Computed values

Q: What does DFT (r2SCAN) give for Sc3Rh4Ge4 (space group Immm)?
A: The ρ is 7.68 g/cc, the decomposition energy (negative if stable) is 57 meV per atom, the cohesive energy of the solid is 5.42 eV atom⁻¹ and the electronic DOS g(E$_{F}$) is 0.48 per eV per atom.

Q: What does DFT (PBEsol) give for PaPtP (space group No. 194)?
A: The current spin polarization (I$_{maj}$ − I$_{min}$)/(I$_{maj}$ + I$_{min}$) is 0.0 %.

Task: estimate the r2SCAN+rVV10 result for GaTeCl (space group Cmc21).
Answer: formation energy -0.88 eV atom⁻¹

Q: What does PBEsol give for Si: silicon with 3 N added, in charge state +1, structure 8a02b5?
A: The energy difference ΔE with respect to the starting configuration is -3.60 eV.

Task: estimate the r2SCAN+rVV10 result for BaPtBi (space group No. 194).
Answer: minimum plasma energy over polarizations 1.23 eV, solar-weighted absorptance of a planar surface 53 % and mean absorption cross section per unit volume of a small sphere in water at wavelengths from 400 to 700 nm 23.3 μm² per μm³

Q: What does the Bethe-Salpeter equation (on r2SCAN's bands) give for RbNbOBr$_{4}$ (space group No. 5)?
A: The total oscillator strength of the lowest bright exciton is 0.48 per nm³, the ΔE$_{ST}$ is 467.0 meV, the lowest bright exciton oscillator strength for optimally polarised light is 1.4 per nm³, the S$_{1}$ exciton binding energy (BSE) is 1.153 eV and the first bright exciton energy above S$_{1}$ is 40 meV.

Task: estimate the derived from G0W0 from HSE06 result for Cs$_{3}$V$_{2}$O$_{5}$F$_{4}$ (space group No. 1) (start: HSE06).
Answer: one-shot GW bandgap correction ΔE$_{g}$ on top of HSE06 2.06 eV

Q: What does DFT (PBE) give for Nb$_{3}$B$_{8}$ (space group No. 69)?
A: The formation energy is -0.56 eV atom⁻¹.

Task: estimate the DFT (PBE) result for Ta replacing Ti in Ti$_{4}$AlSi$_{3}$ (space group No. 139) (x_Ta = 25%).
Answer: average DOS within approximately ±0.4 eV of the Fermi level 0.578 states/eV per atom

Task: estimate the DFT (PBEsol) result for Pt$_{3}$Ga$_{2}$Al$_{3}$Si (space group No. 44) (wavelength: 532, thickness: 10).
Answer: minimum plasma energy over polarizations 6.41 eV, spectral reflectance at 532 nm 62 %, plasmonic FOM (−Re ε/Im ε) at 532 nm 1.31, L* value 86, CIELAB red–green component 2 and b* 48

Q: What does r2SCAN+rVV10 give for GdClF (space group R3m)?
A: The ρ is 5.74 g/cc, the decomposition energy (negative if stable) is 210 meV per atom and the cohesive energy of the solid is 5.16 eV atom⁻¹.

Task: estimate the PET-OMAD-S (machine-learned potential) result for cubic strontium difluoride (space group No. 225) (-1.5% (110) biaxial strain).
Answer: V/N 15.6 Å^3/atom
In the lab, unstrained SrF2 (Fm-3m) shows a volume of 16.26 Å³/atom (diffraction).

Q: What does DFT (r2SCAN) give for LuMg (space group No. 227)?
A: The magnetic moment is 0.00 μB per atom.

Task: estimate the DFT (PBE) result for ordered Sn$_{0.75}$Si$_{0.25}$O$_{2}$ (space group No. 65).
Answer: a-axis length 6.607 Å, unit-cell edge length b 6.622 Å, c 6.229 Å, ρ 6.242 g/cc and nearest-neighbor distance averaged over all atoms 1.928 Å

Task: estimate the DFT-LDA result for Sn3SiC4 (space group P-43m) (-1.6% biaxial strain in the (001) plane).
Answer: hole conductivity effective mass (directional harmonic mean) 0.489 mₑ, energy relative to the unstrained structure 6.218 meV per atom and average in-plane stress (σ$_{xx}$ + σ$_{yy}$)/2 (tensile > 0) -4.543 GPa

Q: What does DFT (PBEsol) give for the hafnium germanate (001) surface (space group No. 13) (4.9 Å thick)?
A: The nearest-neighbor distance averaged over all atoms is 1.908 Å, the film thickness (nucleus to nucleus) is 3.370 Å and the shortest interatomic distance d$_{min}$ is 1.864 Å.